First-principles data

r²SCAN+U with the gap of HSE06, with independent particles run on NiPdO3 [R-3] finished: extinction coefficient k of the film at 365 nm = 1.64, index of refraction of the film at 365 nm = 4.01
r²SCAN+rVV10 run on orthorhombic ordered Ca3Sb0.5As1.5 [Cmc2_1] finished: effective hole mass parallel to b = 0.82 m_e, effective mass of holes in the a direction = 1.3 m_e, mh* (∥ c) = 1.9 m_e
r²SCAN+rVV10 run on Pm-3m PbTiO3(100) covered by C2/m Nb6C5(021) (remark: this method failed a lab check: work of separation) finished: work of separation = 2.26 J/m^2
HSEsol run on In5As2PSe3 [Pmm2] finished: E_form = -0.46 eV/atom
r²SCAN run on orthorhombic intermetallic CaRhIn2 [Cmcm] finished: maximum ρλ over the transport axes = 26.9 ×10⁻¹⁶ Ω m²
r²SCAN run on tetragonal intermetallic NbNi8 [I4/mmm] finished: Bader volume averaged over Nb sites = 11.8 Å3, Bader volume averaged over Ni sites = 11.1 Å3
GW (G0W0 from r²SCAN) run on CaAlB3O7 [Cmme] finished: theoretical bandgap energy = 8.80 eV
r²SCAN+rVV10 run on Sc5Bi4Te [I4/m] finished: maximum ρλ over the transport axes = 31.7 ×10⁻¹⁶ Ω m²
PBEsol run on trigonal As3Ca3Mg6PSb2 [P31m] finished: theoretical bandgap energy = 1.00 eV
r²SCAN run on orthorhombic intermetallic Ba3Pt2Zn2 [Immm] finished: Ba 5d contribution to N(EF) in states per eV per Ba atom = 0.75, Pt 5d contribution to N(EF) in states per eV per Pt atom = 0.14, Zn 3d contribution to N(EF) in states per eV per Zn atom = 0.006
r²SCAN+U run on BaFeO4 [Pnma] finished: electron band mass = 6.40 m_e
r²SCAN+rVV10 run on monoclinic InSSb [C2/m], at T = 600 K finished: cubic-to-harmonic force ratio in percent at classical thermal displacements = 26, 4ph percentage of the scattering rate of heat-carrying modes = 18, Wigner coherence term as a percentage of total κL = 4
PBEsol run on C15 ZrCo2 [Fd-3m] finished: volume = 13.1 Å3/atom [experiment: volume = 13.89 Å³/atom (diffraction)]
r²SCAN run on orthorhombic intermetallic La2NiSn3 [Pmm2] finished: DOS at EF with SOC = 0.44 per eV per atom
r²SCAN run on monoclinic intermetallic CaPd2In2 [P2_1/m] finished: maximum ρλ over the transport axes = 25.9 ×10⁻¹⁶ Ω m²
r²SCAN run on Sc4RuAl3 [P4/mmm] finished: shear modulus of elasticity = 57.4 GPa, Young's modulus = 143 GPa, Poisson's ratio σ = 0.25, crystal density = 4.06 g/cm3, hydrostatic bulk modulus = 93.5 GPa, elastic anisotropy index Aᵁ = 2.0